geikielite (MgTiO₃), substitutional Na on the Ti site, 1 in every 8 substituted by HSE06 => theoretical maximum bandgap in the neighbourhood of the Fermi energy 2.479 eV, theoretical energy gap between occupied and unoccupied states 2.289 eV, M_tot per cell 3 Bohr magnetons, maximum local spin moment 0.695 Bohr magnetons [experiment: undoped MgTiO3 (R-3): band gap 3.7 eV (298 K)]
Zn3V2O8 in Cmce, Pt substituting for V, 1 in 4 by HSE06 => theoretical maximum bandgap in the neighbourhood of the Fermi energy 2.179 eV, theoretical energy gap between occupied and unoccupied states 2.179 eV, M_tot per cell 1 Bohr magnetons, maximum local spin moment 0.375 Bohr magnetons [experiment: undoped Zn3V2O8 (Cmce): band gap 2.96 eV (powder, UV-vis absorption edge with integrating sphere)]
Mg3Cd3SSe5 in Cm, Li substituting for Mg (site 2 of 3), 1 in 9 by HSE06 => theoretical maximum bandgap in the neighbourhood of the Fermi energy 2.487 eV, theoretical energy gap between occupied and unoccupied states 0.000 eV
SiO₂ in Ibam, orthorhombic, substitutional Se on the O site (site 1 of 2), 1 in every 36 substituted by r2SCAN+D3(BJ)-ATM (remark: doubtful: the cell isn't fully relaxed) => theoretical maximum bandgap in the neighbourhood of the Fermi energy 4.967 eV, theoretical energy gap between occupied and unoccupied states 4.967 eV [experiment: undoped SiO2 (phase not stated): band gap 9.0 eV (indirect)]
Rb₃CrH₆ in Fm3̄m, cubic by r2SCAN+SOC => theoretical maximum bandgap in the neighbourhood of the Fermi energy 2.929 eV, theoretical energy gap between occupied and unoccupied states 2.929 eV
Mg₂C₃ in C2/m, monoclinic by HSE06 => theoretical maximum bandgap in the neighbourhood of the Fermi energy 2.357 eV, theoretical energy gap between occupied and unoccupied states 2.357 eV
YFe₂O₄ in C2/m, monoclinic by HISS => theoretical maximum bandgap in the neighbourhood of the Fermi energy 1.716 eV, theoretical energy gap between occupied and unoccupied states 1.258 eV, maximum local spin moment 3.853 Bohr magnetons
SrCaPI in R3m, rhombohedral, substitutional Br on the I site, dopant: Br, 25% by BLYP => theoretical maximum bandgap in the neighbourhood of the Fermi energy 1.760 eV, theoretical energy gap between occupied and unoccupied states 1.760 eV
ordered In₀.₇₅Ga₀.₂₅Se in R3m, rhombohedral by r2SCAN+rVV10 => theoretical maximum bandgap in the neighbourhood of the Fermi energy 0.755 eV, theoretical energy gap between occupied and unoccupied states 0.755 eV
RbAgO₂ in C2/c, monoclinic, substitutional Se on the O site, 1 in every 16 substituted by PBEsol => theoretical maximum bandgap in the neighbourhood of the Fermi energy 1.112 eV, theoretical energy gap between occupied and unoccupied states 1.112 eV
thortveitite-type Y₂Si₂O₇, substitutional Sc on the Y site, 1 in every 6 substituted by BEEF-vdW => theoretical maximum bandgap in the neighbourhood of the Fermi energy 4.767 eV, theoretical energy gap between occupied and unoccupied states 4.767 eV
ZnInGeN₃ in P2₁, monoclinic, substitutional Ga on the Ge site, 1 in every 6 substituted by r²SCAN => theoretical maximum bandgap in the neighbourhood of the Fermi energy 1.206 eV, theoretical energy gap between occupied and unoccupied states 0.000 eV